| Formula | Space group | Theory | Result | observed |
|---|---|---|---|---|
| NbO₃Sr | Pnma | r²SCAN | resistivity at 300 K (a) 11 μΩ cm; resistivity at 300 K (b) 11 μΩ cm; resistivity at 300 K (c) 11 μΩ cm | NbO3Sr (Pnma): resistivity 69 μΩ cm (film, 10 nm, 295 K, van der Pauw) |
| As₃B₂In₄P₃ | P3m1 | GGA-PBEsol | lowest optical phonon at the zone centre (negative if imaginary) 27.55 cm⁻¹ | - |